[r2SCAN] LaMn3V4O12 (Im-3): density ρ = 5.61 g/cm³, energy relative to competing phases = 9 meV atom⁻¹, atomisation energy per atom = 5.96 eV per atom, DOS at the Fermi level = 0.46 per eV per atom
[r2SCAN] TlRuO₃ (R3̄c): density ρ = 7.01 g/cm³, energy relative to competing phases = -6 meV atom⁻¹, atomisation energy per atom = 4.43 eV per atom
[PBEsol] Al₂BAs₃ (I4̄m2) (remark: doubtful): c-axis phonon thermal conductivity κph at T = 300 K = 26.93 W/m·K
[PBE] maldonite (Au₂Bi) (remark: doubtful: it includes the strain energy of another functional's geometry): formation enthalpy = -0.05 eV per atom
[HSE06@PBE] SnMgSTe (R3m): computed smallest direct gap = 1.204 eV
[GW (G₀W₀@PBE)] rock-salt cesium chloride (Fm3̄m): computed bandgap energy = 7.59 eV; vs expt.: CsCl (Pm-3m): band gap = 8.3 eV
[GW (G₀W₀@LDA)] SrI2 (Fm-3m): computed smallest direct gap = 4.707 eV
[PBEsol] Ta₂VTiC₂ (P3m1) (remark: doubtful): intraband plasma energy for polarisation parallel to the c axis = 2.636 eV
[RPBE] Ge₃SSeTe(010) slab (Cm), 6.0 Å thick film: computed smallest direct gap = 1.031 eV
[revTPSS] B19 MoPt (remark: doubtful: the average over energy may be far from the value at the Fermi level itself, and can even change the other way): density of electronic states g(E) within roughly 0.2 eV on either side of the Fermi level = 0.693 states/eV per atom
[vdW-DF-cx] mitrofanovite Pt₃Te₄: density ρ = 11.15 g/cm³, energy relative to competing phases = -7 meV atom⁻¹, DOS at the Fermi level = 0.33 per eV per atom
[r2SCAN] Mg3CdZn2O6 (P3m1): computed bandgap energy = 1.42 eV
[PBEsol] ordered Ga₀.₅In₀.₅N (I4̄2d): mean atomic volume = 13.3 Å^3/atom
[WC] AlB2-type tantalum diboride, shear strain of +1.8% between the [11̄00] and [0001] directions: density of electronic states g(E) within roughly 0.2 eV on either side of the Fermi level = 0.322 states/eV per atom, mean magnitude of the group velocity on the Fermi surface = 8.861 10⁵ m/s
[HSE06] IrSCl (P6₃mc): computed minimum direct energy gap = 2.93 eV
[vdW-DF-cx] TiSiC₂ (P4̄m2): orientationally averaged effective hole mass (harmonic average) = 0.736 mₑ